Simulation summary

Task: estimate the hybrid DFT (HSE06) result for tetragonal Li6NCl3 (space group I4/m).
Answer: computed smallest direct band-gap energy Eg,dir 3.90 eV

Q: What does hybrid DFT (HSE06) give for rhombohedral Tl2Zn3SeS4 (space group R3m)?
A: The computed smallest direct band-gap energy Eg,dir is 1.91 eV.

Q: What does hybrid DFT (HSE06) give for monoclinic K2Ag2GeSe4 (space group P2/c)?
A: The computed smallest direct band-gap energy Eg,dir is 2.04 eV.

Q: What does hybrid DFT (HSE06) give for orthorhombic NaPrTc2O6 (space group Pmn2_1) (remark: 4f levels left out)?
A: The computed smallest direct band-gap energy Eg,dir is 2.62 eV.

Task: estimate the HSEsol result for orthorhombic ordered BeTe0.25Se0.75 (space group Pmn2_1).
Answer: computed smallest direct band-gap energy Eg,dir 3.60 eV, computed fundamental gap including spin–orbit effects 3.33 eV, mass density 4.63 g/cm³ and formation energy with respect to competing phases 27 meV/atom

Task: estimate the HSE06+D3 result for Bi2ZnTiO6 (space group Amm2).
Answer: computed smallest direct band-gap energy Eg,dir 4.06 eV, mass density 7.97 g/cm³ and formation energy with respect to competing phases 64 meV/atom

Task: estimate the hybrid DFT (HSE06) result for In2AsSeBr (space group Pmn21).
Answer: computed smallest direct band-gap energy Eg,dir 1.55 eV, mass density 4.63 g/cm³ and formation energy with respect to competing phases 12 meV/atom

Task: estimate the hybrid DFT (HSE06) result for double perovskite Ba2CdTeO6.
Answer: computed smallest direct band-gap energy Eg,dir 2.97 eV
As measured, Ba2CdTeO6 (I4/m) has a band gap of 3.3 eV (powder, diffuse reflectance).

Q: What does hybrid DFT (HSE06) give for MgSn(BO3)2 (space group R-3)?
A: The computed smallest direct band-gap energy Eg,dir is 6.00 eV.

Task: estimate the r2SCAN+U+rVV10 result for rhombohedral sodium manganese trichloride (space group R-3).
Answer: computed smallest direct band-gap energy Eg,dir 4.52 eV

Q: What does hybrid DFT (HSE06) give for B3 lithium chloride?
A: The computed smallest direct band-gap energy Eg,dir is 7.45 eV.
Measurements on LiCl (Fm-3m) find a band gap of 9.4 eV.

Q: What does hybrid DFT (HSE06) give for monoclinic Pb2Bi2O5 (space group C2/m)?
A: The computed smallest direct band-gap energy Eg,dir is 2.69 eV.

Q: What does hybrid DFT (HSE06) give for cubic Ba2GdWO6 (space group Fm-3m)?
A: The computed smallest direct band-gap energy Eg,dir is 1.10 eV.

Q: What does hybrid DFT (HSE06) give for orthorhombic KHoTi2O6 (space group Pmn2_1) (remark: 4f levels left out)?
A: The computed smallest direct band-gap energy Eg,dir is 3.91 eV.

Task: estimate the hybrid DFT (HSE06) result for orthorhombic dirubidium trisulfide (space group Cmc2_1).
Answer: computed smallest direct band-gap energy Eg,dir 2.45 eV

Task: estimate the DFT (PBEsol) result for Na2C2O5 (space group P21).
Answer: computed smallest direct band-gap energy Eg,dir 5.14 eV

Q: What does hybrid DFT (HSE06) give for hexagonal scandium triiodide (space group P6_3/mcm)?
A: The computed smallest direct band-gap energy Eg,dir is 2.09 eV.

Task: estimate the hybrid DFT (HSE06) result for triclinic Tl3MoH5TeO9 (space group P1).
Answer: computed smallest direct band-gap energy Eg,dir 4.23 eV and computed fundamental gap including spin–orbit effects 3.82 eV

Task: estimate the hybrid DFT (HSE06) result for defect chalcopyrite cadmium aluminum selenide.
Answer: computed smallest direct band-gap energy Eg,dir 3.08 eV
In the lab, it shows a band gap of 3.08 eV (13 K, optical energy gap).

Task: estimate the hybrid DFT (HSE06) result for orthorhombic Sr2BeTiO5 (space group Imma).
Answer: computed smallest direct band-gap energy Eg,dir 3.25 eV

Task: estimate the DFT (r2SCAN) result for monoclinic Ca2Ti3O8 (space group C2/m).
Answer: computed smallest direct band-gap energy Eg,dir 3.42 eV

Task: estimate the hybrid DFT (HSE06) result for Na3BN2 (space group P42/mnm).
Answer: computed smallest direct band-gap energy Eg,dir 2.97 eV

Task: estimate the hybrid DFT (HSE06) result for tetragonal CuBe2AlTe4 (space group I-4).
Answer: computed smallest direct band-gap energy Eg,dir 2.38 eV and computed fundamental gap including spin–orbit effects 2.12 eV

Task: estimate the hybrid DFT (HSE06) result for Li4ScF7 (space group F-43m).
Answer: computed smallest direct band-gap energy Eg,dir 9.65 eV

Q: What does hybrid DFT (HSE06) give for orthorhombic CaPbBr4 (space group P2_12_12)?
A: The computed smallest direct band-gap energy Eg,dir is 4.28 eV.

Q: What does hybrid DFT (HSE06) give for Ba3TaAs3O (space group Pnma)?
A: The computed smallest direct band-gap energy Eg,dir is 1.68 eV.

Q: What does hybrid DFT (HSE06) give for tetragonal Rb2PbF4 (space group I4/mmm)?
A: The computed smallest direct band-gap energy Eg,dir is 4.68 eV.

Q: What does hybrid DFT (HSE06) give for orthorhombic lead(II) metasilicate (space group P2_12_12_1)?
A: The computed smallest direct band-gap energy Eg,dir is 4.82 eV.

Task: estimate the HSEsol result for orthorhombic BaSbCl (space group Pnma).
Answer: computed smallest direct band-gap energy Eg,dir 0.36 eV, mass density 5.35 g/cm³ and formation energy with respect to competing phases -11 meV/atom

Q: What does r2SCAN+rVV10 give for trigonal Eu2AtF3 (space group P-3m1)?
A: The computed smallest direct band-gap energy Eg,dir is 1.11 eV.

Task: estimate the hybrid DFT (HSE06) result for Sc2Ta4O2Se11 (space group P-1).
Answer: computed smallest direct band-gap energy Eg,dir 1.00 eV and computed fundamental gap including spin–orbit effects 0.94 eV

Task: estimate the r2SCAN+rVV10 result for orthorhombic sodium rhenate(VII) (space group Cmcm).
Answer: computed smallest direct band-gap energy Eg,dir 4.81 eV